* BaTeF6 (Cm, #8): r2SCAN+rVV10 volumetric mass density 5.17 g/cm^3, energy of cohesion 4.29 eV/atom
* a-SrTiO (atomic ratio Sr:Ti:O = 20:20:60), C interstitial: HSE06 (remark: this method missed its lab check; a learned potential made the glass) trap level σ over sites (vertical transition +1 → +2, energies from Ev) 0.58 eV, trap level σ over sites (vertical transition 0 → +1, energies from Ev) 0.47 eV, trap level σ over sites (vertical transition -1 → 0, energies from Ev) 0.51 eV, trap level σ over sites (vertical transition -1 → -2, energies from Ev) 0.36 eV, trap level σ over sites (vertical transition -2 → -1, energies from Ev) 0.55 eV
* KAs4O6N3 (P6/mmm, #191): r²SCAN electron effective mass 0.44 m₀
* intermetallic PuPt5 (F-43m, #216): r²SCAN Pu-projected spin moment magnitude from a calculation with spin-orbit coupling 4.29 μB
* PtP2O6F2 (P-3, #147), at 300 K: r2SCAN+rVV10 median speed of heat-carrying phonons along the highest-κ direction 2.6 km/s, median phonon lifetime (heat-carrying modes, κ_max direction) 18 ps
* intermetallic Sc5NiAg4(1 1 0) slab (P4/mmm, #123), 6.9 Å film: r²SCAN calculated bandgap energy 0.00 eV
* 6H-Ir2YBa3O9: r²SCAN magnetic moment per atom 0.06 μB per atom
* Er2Co3Ge5 (erbium cobalt germanide) (C2/c, #15): r²SCAN total moment (4f moments not included) 1.28 μB per formula unit, magnetic polarization J with 4f moments omitted 0.094 T, percent spin polarization at the Fermi level excluding 4f moments -8
* Ra2US6 (radium uranium sulfide) (P4_2/nmc, #137): r2SCAN+rVV10 hull distance 0.0 meV atom⁻¹, energy of cohesion 4.82 eV/atom, volumetric mass density 6.00 g/cm^3, E_form (SOC) -1.728 eV/atom
* Y5Si3 (yttrium silicide) (P6_3/mcm, #193): r²SCAN cell volume per atom 24.8 Å^3/atom
* intermetallic TiPd2CuAu (P2_1/m, #11): r²SCAN absolute value of the nuclear quadrupole coupling constant of copper 8.83 MHz, highest-frequency Cu NQR line 4.48 MHz
* Hg4Se3S (Pmn2_1, #31): r2SCAN+rVV10 principal component of the electric field gradient at the sulfur site -0.33 ×10²¹ V/m², EFG asymmetry (S) 0.50, absolute value of the nuclear quadrupole coupling constant of sulfur 0.554 MHz, highest-frequency S NQR line 0.288 MHz
* K2IrBr6 (potassium iridium bromide) (C2/m, #12): SevenNet-0 (machine-learned potential) minimum optical phonon frequency ω_min at the Γ point (imaginary modes negative) 11.73 cm-1
* GaAl3P3Sb (Pmm2): PET-OMAD-S (machine-learned potential) minimum optical phonon frequency ω_min at the Γ point (imaginary modes negative) 65.23 cm-1
* monoclinic HfO2 (P2_1/c, #14), complex of substitutional Mg on the Hf site and substitutional Sc on the Hf site: HSE06 (remark: the host may rearrange around Mg_Hf–Sc_Hf(+2); shallow levels aren't counted) highest thermodynamically stable charge state 2 e
* Sr2MnHfO6 (strontium manganese hafnium oxide) (I4/m, #87), at 300 K: r2SCAN+U κ_lat 4.2 W/mK, lattice thermal conductivity without isotope scattering 4.2 W/mK, lattice thermal conductivity at a grain size of 100 nm 3.8 W/mK, lattice component of thermal diffusivity 1.6 mm²/s, CV 2.69 MJ/(m³ K), heat-capacity-weighted phonon–phonon linewidth in per cent of frequency 2.7
* intermetallic HfRh2Cu (Fm-3m, #225): r²SCAN cell volume per atom 14.8 Å^3/atom
* HfAg2TeO6 (R3, #146): r²SCAN conduction-band effective mass parallel to the ab plane 0.35 m₀, effective electron mass in the c direction 0.45 m₀
* LiRhTe2 (P-3m1): r2SCAN+rVV10 bulk modulus B 52 GPa
* SrLaMn2O6 (strontium lanthanum manganese oxide) (I-42m, #121): r2SCAN+U electronic density of states at the Fermi level N(EF) 0.11 per eV per atom
* antifluorite Rb2Se (Fm-3m, #225), electron transport: HSE06 + SOC Seebeck coefficient (1e+18 cm⁻³ doping, 300 K) -351 μV K⁻¹, Seebeck coefficient (1e+19 cm⁻³ doping, 300 K) -166 μV K⁻¹, Seebeck coefficient (1e+20 cm⁻³ doping, 300 K) -47 μV K⁻¹
* La2SnO2 (lanthanum tin oxide) (I4/mmm, #139): r²SCAN cell volume per atom 23.9 Å^3/atom
* Cs4TlCe3Se8 (cesium thallium cerium selenide) (R-3m, #166): r2SCAN+rVV10 principal component of the electric field gradient at the thallium site 2.39 ×10²¹ V/m², EFG asymmetry (Tl) 0.00
* Rb2LiMoF6 (rubidium lithium molybdenum fluoride) (Fm-3m, #225): r2SCAN+U magnetic moment per atom 0.00 μB per atom
* SrCaCr2O8 (I-4m2): r²SCAN electron effective mass 1.50 m₀
* KLi2AgBr4 (potassium lithium silver bromide) (I-42m, #121): r2SCAN+rVV10 VB1–VB2 splitting 0.00 eV
* Al2PAs (P3m1), +1.2% biaxial strain in the (0001) plane: PBEsol+D3(BJ) calculated bandgap energy 1.64 eV
* SrAg2SiS4 (I222): r²SCAN 44 component of the elastic stiffness tensor in Voigt notation 21.8 GPa, 55 component of the elastic stiffness tensor in Voigt notation 21.5 GPa, 66 component of the elastic stiffness tensor in Voigt notation 21.0 GPa
* intermetallic Y4Mg5Ni2 (P2/m, #10): r²SCAN abs. cross section per particle volume (small sphere in water, 400–700 nm) 24 μm²/μm³, abs. cross section per particle volume (small sphere in water, 700–1350 nm) 5.6 μm²/μm³
* Mg2HfO4 (magnesium hafnium oxide) (Fd-3m, #227): r²SCAN cell volume per atom 11.4 Å^3/atom
* LiN3 (lithium nitride) (C2/m, #12): r²SCAN average frequency weighted by the Li partial VDOS 284 cm-1, average frequency weighted by the N partial VDOS 644 cm-1
* scheelite VLuO4, +2.4% biaxial strain in the (110) plane: SevenNet-0 (machine-learned potential) cell volume per atom 11.9 Å^3/atom; vs lab value: unstrained VLuO4 (I41/amd): volume 12.80 Å³/atom (298 K, diffraction)